| Formula | Symmetry | System | Method | Remark | Result | measured |
|---|---|---|---|---|---|---|
| hexagonal V6ScGe6 | #191 | - | r2SCAN | - | energy above the ground-state hull 1 meV/atom; atomization energy per atom 4.72 eV/atom; N(EF) 0.23 per eV per atom; bare linear specific-heat coefficient γb 7.2 mJ/(mol K²); density ρ 6.70 g/cm3 | - |
| tetragonal Rh2SrSb2 | #139 | - | r2SCAN | - | energy above the ground-state hull 43 meV/atom; atomization energy per atom 4.29 eV/atom; N(EF) 0.64 per eV per atom; bare linear specific-heat coefficient γb 7.50 mJ/(mol K²); density ρ 7.80 g/cm3; formation energy with SOC -0.737 eV/atom | - |
| amorphous iron-hafnium-cobalt-silicon alloy (71 at.% Fe, 14 at.% Hf, 9 at.% Co and 6 at.% Si) | - | - | r2SCAN | a learned potential made the glass | S_vib at T = 300 K 3.72 k_B per atom; phonon zero-point energy 35.6 meV/atom | - |
| tetragonal Ni4MgAs2 (001) surface | #136 | thickness t = 5.5 Å | PBEsol+DMFT | - | γ 22.617 mJ/(mol K²) | - |
| monoclinic W2O3I4 | #10 | - | r²SCAN+U+rVV10 | - | energy above the ground-state hull 57 meV/atom; N(EF) 0.08 per eV per atom; bare linear specific-heat coefficient γb 1.71 mJ/(mol K²); density ρ 6.44 g/cm3; density of states at the Fermi level with spin-orbit coupling 0.10 per eV per atom | - |
| tetragonal Ga5IrLa | #123 | - | r2SCAN | - | energy above the ground-state hull 64 meV/atom; atomization energy per atom 4.19 eV/atom; N(EF) 0.30 per eV per atom; bare linear specific-heat coefficient γb 4.90 mJ/(mol K²); density ρ 8.27 g/cm3; formation energy with SOC -0.580 eV/atom | - |
| orthorhombic ZnPt2Hf | #59 | - | r2SCAN | - | energy above the ground-state hull 0.0 meV/atom; atomization energy per atom 5.79 eV/atom; N(EF) 0.30 per eV per atom; bare linear specific-heat coefficient γb 2.88 mJ/(mol K²); density ρ 16.49 g/cm3; formation energy with SOC -0.973 eV/atom | - |
| orthorhombic IrRuV | #63 | - | r2SCAN | - | energy above the ground-state hull 96 meV/atom; atomization energy per atom 6.35 eV/atom; N(EF) 0.99 per eV per atom; bare linear specific-heat coefficient γb 6.99 mJ/(mol K²); density ρ 14.01 g/cm3; formation energy with SOC -0.327 eV/atom | - |
| Sc2MgPd4Al | P4/mmm | - | r2SCAN | - | energy above the ground-state hull 3 meV/atom; atomization energy per atom 4.62 eV/atom; N(EF) 0.51 per eV per atom; bare linear specific-heat coefficient γb 9.60 mJ/(mol K²); density ρ 7.18 g/cm3 | - |
| tetragonal AlIn4Zr5 | #123 | - | r2SCAN | - | energy above the ground-state hull 11 meV/atom; atomization energy per atom 4.61 eV/atom; N(EF) 0.58 per eV per atom; bare linear specific-heat coefficient γb 13.6 mJ/(mol K²); density ρ 7.31 g/cm3 | - |
| monoclinic hafnium dioxide (HfO2) | #14 | - | r2SCAN | - | constant-volume heat capacity at 50 K 7.8 J/(mol K); constant-volume heat capacity at 100 K 22.2 J/(mol K); constant-volume heat capacity at 200 K 44.1 J/(mol K); constant-volume heat capacity at 298 K 56.4 J/(mol K); constant-volume heat capacity at 600 K 69.0 J/(mol K); constant-volume heat capacity at 1000 K 72.6 J/(mol K) | heat capacity = 60.3 J/(mol K) (298.15 K, evaluated compilation) |
| orthorhombic Bi3Sn2Au3 | #63 | - | r²SCAN+rVV10 | - | energy above the ground-state hull 85 meV/atom; atomization energy per atom 3.24 eV/atom; N(EF) 0.39 per eV per atom; bare linear specific-heat coefficient γb 7.44 mJ/(mol K²); density ρ 12.08 g/cm3; formation energy with SOC 0.031 eV/atom | - |
| trigonal AlAgCo | #156 | - | PBEsol+DMFT | - | γ 33.90 mJ/(mol K²) | - |
| tetragonal InNi6Nb | #123 | - | PBEsol+DMFT | - | γ 3.608 mJ/(mol K²) | - |
| CuInSe2 | P3m1 | - | PET-OMAD-S (machine-learned potential) | - | min. optical phonon freq. at Γ (imag. as negative) 34.75 cm^-1; mean coefficient of linear thermal expansion at T = 300 K 8.917 ×10⁻⁶ K⁻¹; linear thermal expansivity normal to the c-axis at 300 K 17.13 ×10⁻⁶ K⁻¹; linear thermal expansion coefficient parallel to the c axis at 300 K -7.505 ×10⁻⁶ K⁻¹; macroscopic Grüneisen parameter at 300 K 0.899; CP(T = 300 K) 96.52 J/(mol K) | CuInSe2 (I-42d): linear thermal expansion coefficient = 6.6 10⁻⁶/K, linear thermal expansion coefficient = 9.15 10⁻⁶/K (in the basal plane, 300 K, powder X-ray diffraction), linear thermal expansion coefficient = 7.89 10⁻⁶/K (along c, 273 K) |
| monoclinic MnCaGe2O6 | #15 | - | r²SCAN+U | - | vib. entropy (50 K) 10 J/(mol K); vib. entropy (100 K) 46 J/(mol K); vib. entropy (200 K) 126 J/(mol K); vib. entropy (298 K) 194 J/(mol K); vib. entropy (600 K) 342 J/(mol K); vib. entropy (1000 K) 463 J/(mol K) | - |